Calculated properties

Within AM05, trigonal rubidium lithium molybdate [#159] is found to have a theoretical E$_{gap}$ of 4.71 eV.

Within r2SCAN meta-GGA, orthorhombic MgRhIn$_{2}$ [#63] is found to have a theoretical E$_{gap}$ of 0.00 eV.

InSb2Se4Br [C2/m] (on the r2SCAN+rVV10 structure) was studied in r²SCAN with spin-orbit coupling, where its theoretical E$_{gap}$ equals 1.23 eV. When it is measured, the band gap is 1.35 eV (UV-vis diffuse reflectance).

A (100)-oriented film of TiNi$_{2}$Al$_{5}$ (approximately 8 Å thick, indexed in the ordered unit cell, with Pt on the outermost Al sites) was studied in HSE06 hybrid DFT, where its theoretical E$_{gap}$ equals 0.00 eV.

Within r²SCAN+D3(BJ), monoclinic BaSrMgB$_{2}$S$_{6}$ [#8] is found to have a theoretical E$_{gap}$ of 2.04 eV.

cubic FrMo$_{2}$O$_{6}$ [#227] was studied in r²SCAN+U, where its theoretical E$_{gap}$ equals 0.00 eV.

Within HSE06 hybrid DFT, a (1 1 0)-oriented orthorhombic TaNbSi surface [#69] (film 6.6 angstroms in thickness) is found to have a theoretical E$_{gap}$ of 0.00 eV.

Within HSE06 hybrid DFT, Nd2Ru2O7 [Fd-3m] (remark: 4f levels left out) is found to have a theoretical E$_{gap}$ of 1.56 eV.

Within DD-r²SCANH with spin-orbit coupling, CeHf3O8 [P1] is found to have a theoretical E$_{gap}$ of 3.92 eV.

Within GGA-PBEsol, monoclinic Ba$_{2}$La$_{2}$O$_{2}$SeS$_{2}$ [#12] is found to have a theoretical E$_{gap}$ of 2.13 eV.

Within r2SCAN meta-GGA, monoclinic Ag$_{2}$SbTeSe$_{4}$ [#15] is found to have a theoretical E$_{gap}$ of 0.00 eV.

Within GGA-PBEsol, tetragonal Y$_{3}$Cu$_{2}$Ag [#123] is found to have a theoretical E$_{gap}$ of 0.00 eV.

a (10-10)-oriented rhombohedral Cs$_{2}$SnHgBr$_{6}$ surface [#148] (film 9.2 angstroms in thickness) was studied in HSE06 hybrid DFT (remark: doubtful: the cells may differ in a second way, such as a distortion that only some of them made, so their differences needn't come from the stated change), where its theoretical E$_{gap}$ equals 3.05 eV.

a (1 1 0)-oriented cubic TiNb$_{3}$ surface [#225] (film 4.6 angstroms in thickness) was studied in r2SCAN meta-GGA, where its theoretical E$_{gap}$ equals 0.00 eV.

orthorhombic Ba$_{2}$MgTe$_{3}$ [#62] was studied in r2SCAN meta-GGA, where its theoretical E$_{gap}$ equals 1.97 eV.

MnRhVSe4 [P1] was studied in HSE06 hybrid DFT, where its theoretical E$_{gap}$ equals 0.95 eV.

Within HSE06 hybrid DFT, trigonal Fe$_{7}$Ni$_{2}$ [#164] (+2.4% (0001) biaxial strain) is found to have a theoretical E$_{gap}$ of 0.00 eV.

Within HSEsol, B2 RuAl [Pm-3m] is found to have a theoretical E$_{gap}$ of 0.00 eV. Measurements on it find a band gap of 0 eV (metallic, no gap).

Within HSE06 hybrid DFT, monoclinic terbium calcium oxyborate [#8] (remark: 4f levels left out) is found to have a theoretical E$_{gap}$ of 6.21 eV.

tetragonal Tl$_{2}$GeI$_{4}$ [#139] (in the Cs$_{2}$GeI$_{4}$ lattice) was studied in WC, where its theoretical E$_{gap}$ equals 0.88 eV.

Within HSE06 hybrid DFT, orthorhombic Sc$_{2}$ZrIn [#25] is found to have a theoretical E$_{gap}$ of 0.00 eV.

rhombohedral Pb$_{4}$SSe$_{2}$Te [#160] (P = 3 GPa) was studied in HSE06 hybrid DFT, where its theoretical E$_{gap}$ equals 0.68 eV.

Within HSE06 hybrid DFT, orthorhombic FePd$_{3}$Cu$_{2}$ [#65] is found to have a theoretical E$_{gap}$ of 0.00 eV.

Within DFT-LDA, rhombohedral SnGeSeTe [#160] is found to have a theoretical E$_{gap}$ of 0.35 eV.